Computed values

formula & space group & case & lab value & method & remark & result \\
\hline
monoclinic C$_{17}$H$_{18}$O$_2$ & #4 & - & - & r²SCAN+rVV10 & - & elastic tensor component C$_{46}$ 2.1 GPa \\
NiGaF6 & R-3 & at 300 K & - & r²SCAN+U & - & phonon frequency below which 50% of the heat is carried 82 cm⁻¹; phonon frequency below which 90% of the heat is carried 222 cm⁻¹ \\
cubic RhIrZnGe & #216 & - & - & r2SCAN & - & number of 4d electrons per rhodium atom in filled states 8.5; centroid of the occupied Rh 4d PDOS (E$_F$ = 0) -3.30 eV; number of 5d electrons per iridium atom in filled states 8.3; centroid of the occupied Ir 5d PDOS (E$_F$ = 0) -3.56 eV; number of 3d electrons per zinc atom in filled states 10; centroid of the occupied Zn 3d PDOS (E$_F$ = 0) -7.95 eV \\
β-Cu(H$_2$PO$_2$)$_2$ & - & - & - & r²SCAN+rVV10 & - & m*$_{DOS}$,h 12 m₀; N$_v$ at 300 K 1.1e+21 per cm³; splitting between the top valence band and the next same-spin band 0.00 eV \\
hexagonal HfCuAl & #187 & - & - & r2SCAN & - & bare conduction-electron plasma energy E$_p$ 4.29 eV; minimum Drude plasma frequency over polarization directions 4.06 eV; lowest plasmon energy 15.61 eV; plasmonic quality factor −ε$_1$/ε$_2$ at 633 nm 0.08; solar absorptance of an opaque sample 47 %; visible transmittance T$_{vis}$ at a film thickness of 10 nm 33 % \\
(110)-oriented cubic Ba$_2$ZnMoO$_6$ surface & #225 & 2 O termination above Ba$_2$ZnMoO$_2$, from the bulk band edges & - & r2SCAN & - & surface ionization potential (IP) 6.20 eV \\
monoclinic Ca$_2$Hf$_3$O$_8$ & #12 & - & - & DD-r²SCANH with spin-orbit coupling & - & theoretical bandgap energy 7.21 eV \\
BaFe(AsO4)2 & C2 & - & - & HSE06 & - & theoretical smallest valence-to-conduction band separation at the same k-point 2.25 eV \\
CaSiF6 & R-3 & -2% uniaxial strain along [0001] & - & SevenNet-l3i5+D3(BJ) (machine-learned potential) & doubtful: this method may have relaxed the cell to another structure than the given one & total energy per atom referenced to zero strain 9.326 meV per atom; σ (uniaxial, tension positive) -0.366 GPa \\
triclinic HfS$_2$Br$_2$ & #2 & - & - & r²SCAN+rVV10 & - & electron affinity (EA) of a single layer 4.22 eV; monolayer thickness excluding van der Waals radii 3.97 angstrom; relaxation strain of the exfoliated layer 0.0 %; d$_{interlayer}$ (bulk) 6.46 angstrom; shortest interatomic distance between layers 3.61 angstrom \\
tetragonal Nb$_5$Sb$_4$ & #87 & - & - & PBEsol+SOC & - & ħΩ_p 2.7 eV; r.m.s. band velocity at the Fermi level 0.33 ×10⁶ m/s; N(E$_F$) for both spins 0.51 per eV per atom; electron–phonon coupling constant λ 0.30; transport electron-phonon coupling constant 0.31; phonon energy ħω where cumulative λ$_{tr}$(ω) reaches λ$_{tr}$/2 18 meV \\
tetragonal FeNi$_3$Zn$_2$ & #123 & - & - & r2SCAN & metallic, and in good metals electrons carry most of the heat & bulk-to-shear modulus ratio 2.81; longitudinal speed of sound 5.37 km/s; transverse sound velocity 2.64 km/s; average sound velocity 2.96 km/s; Debye characteristic temperature 391 K; minimum lattice thermal conductivity 1.2 W m-1 K-1 \\
triclinic Cu$_2$V$_6$O$_{15}$ & #2 & - & - & r2SCAN & the magnetic order is undecided & largest site-resolved magnetic moment 0.36 Bohr magnetons; absolute DOS spin polarization at E$_F$ 100 % \\
monoclinic Sr$_3$InP & #12 & - & - & r²SCAN+rVV10 & - & plasma energy ħω_p 1.52 eV; √⟨v_F²⟩ 3.08 ×10⁵ m/s; ρ$_0$ × λ 72.1 ×10⁻¹⁶ Ω m²; minimum unscreened plasma frequency 0.50 eV; largest intraband plasma frequency 2.41 eV; resistivity × MFP along the best axis 30.7 ×10⁻¹⁶ Ω m² \\
monoclinic Zr$_6$IrZn$_3$ & #11 & - & - & r2SCAN & - & Zr 4d projected DOS at the Fermi level (states/eV per Zr atom) 0.94; Ir 5d projected DOS at the Fermi level (states/eV per Ir atom) 0.33; Zn 3d projected DOS at the Fermi level (states/eV per Zn atom) 0.015 \\
rhombohedral ordered RbI$_{0.625}$Br$_{0.375}$ & #166 & - & - & r²SCAN+rVV10 & - & ΔH$_f$ -1.80 eV/atom \\
Zn2TeSe & P-4m2 & Tb on Zn's site & - & HSE06 & 4f levels left out & (0/1+) defect level above the top of the valence band 1.97 eV; (0/1+) defect level below the bottom of the conduction band 0.02 eV \\
monoclinic KYSiS$_4$ & #4 & - & - & r2SCAN & - & energy above the ground-state hull 0.0 meV per atom; cohesive energy 4.71 eV/atom; density 2.72 g/cm³ \\
orthorhombic Ti$_2$Rh$_5$As & #55 & - & - & r2SCAN & - & Ti 3d projected DOS at the Fermi level (states/eV per Ti atom) 0.064; Rh 4d projected DOS at the Fermi level (states/eV per Rh atom) 0.13; As 4s projected DOS at the Fermi level (states/eV per As atom) 0.003; As 4p projected DOS at the Fermi level (states/eV per As atom) 0.025 \\
monoclinic C$_4$H$_{14}$Cl$_2$N$_2$Pd & #14 & - & volume 10.42 Å³/atom (293 K, diffraction) & r²SCAN+rVV10 & - & average volume per atom 9.7 Å³/atom \\
tetragonal Nb$_2$Co$_2$Ga & #127 & - & - & r2SCAN & - & electric field gradient V$_{zz}$ at Nb 9.27 ×10²¹ V/m²; EFG asymmetry parameter η at the Nb site 0.03; magnitude of the Nb quadrupole coupling constant 71.7 MHz; highest nuclear quadrupole resonance frequency of niobium 12.0 MHz; electric field gradient V$_{zz}$ at Co 6.54 ×10²¹ V/m²; EFG asymmetry parameter η at the Co site 0.33 \\
hexagonal Nb$_4$ZnSnC$_2$ & #187 & - & - & r2SCAN & - & Nb 4d projected DOS at the Fermi level (states/eV per Nb atom) 0.84; Zn 3d projected DOS at the Fermi level (states/eV per Zn atom) 0.027; Sn 5s projected DOS at the Fermi level (states/eV per Sn atom) 0.044; Sn 5p projected DOS at the Fermi level (states/eV per Sn atom) 0.27; C 2p projected DOS at the Fermi level (states/eV per C atom) 0.085 \\
trigonal FePd$_2$ & #164 & - & - & r2SCAN & - & shear modulus 62 GPa; Young's modulus E 167 GPa \\
In6AlAs6Sb & R3m & - & - & PET-MAD-S 1.6 (machine-learned potential) & - & frequency of the lowest Γ-point optical mode (negative values denote imaginary frequencies) 23.31 cm⁻¹; average κ$_L$ at 300 K 11.92 W m-1 K-1; lattice thermal conductivity κ$_⊥$ (normal to c) at 300 K 12.80 W m-1 K-1; phonon thermal conductivity along the c-axis at 300 K 10.15 W m-1 K-1; lattice thermal conductivity (κ$_{xx}$ + κ$_{yy}$ + κ$_{zz}$)/3 at 300 K with one isotope per element 11.94 W m-1 K-1 \\
zinc-blende ZnTe(100) covered by cubic TiN(100) & - & - & - & r²SCAN+rVV10 with HSE06 band edges & this method failed a lab check: a barrier's change between two metals on one substrate & Schottky barrier height for electrons 0.994 eV; Schottky barrier height for holes 1.04 eV \\
hexagonal Zr$_3$IrPdAuZn$_3$ & #174 & - & - & r2SCAN & - & magnitude of the Pd quadrupole coupling constant 209 MHz; highest nuclear quadrupole resonance frequency of palladium 62.6 MHz; electric field gradient V$_{zz}$ at Zn -2.71 ×10²¹ V/m²; EFG asymmetry parameter η at the Zn site 0.95; magnitude of the Zn quadrupole coupling constant 8.01 MHz; highest nuclear quadrupole resonance frequency of zinc 2.14 MHz \\
Zr10CrW & P-1 & - & - & SOGGA & - & average DOS within approximately ±0.4 eV of the Fermi level 1.402 states/eV per atom \\
La$_5$FeAg$_2$ & - & slab model of the (010) surface, roughly 12 angstroms thick, using the ordered phase's crystallographic axes & - & HSE06 & - & workfunction 3.00 eV \\
tetragonal ordered MgSn$_{0.5}$Ge$_{0.5}$P$_2$ & #82 & - & - & LDA & doubtful & electron band mass 0.48 m₀ \\
rhombohedral RbErS$_2$(10-14) covered by fcc Au(110), coincidence cell 3 & - & - & - & r²SCAN+rVV10 with HSE06 band edges & this method failed a lab check: a barrier's change between two metals on one substrate; 4f levels left out & Schottky barrier height for electrons 1.28 eV; Schottky barrier height for holes 1.88 eV \\
orthorhombic CdSnAs$_2$ & #31 & - & - & PBEsol & - & average DOS within approximately ±0.4 eV of the Fermi level 0.110 states/eV per atom; energy relative to the ordered I-42d structure 42.89 meV per atom \\
(010)-oriented orthorhombic La$_2$Rh$_2$CuGe$_3$ surface & #38 & La$_2$Rh$_2$CuGe$_3$ termination above La$_2$Rh$_2$CuGe$_3$ & - & r2SCAN & - & workfunction 3.50 eV \\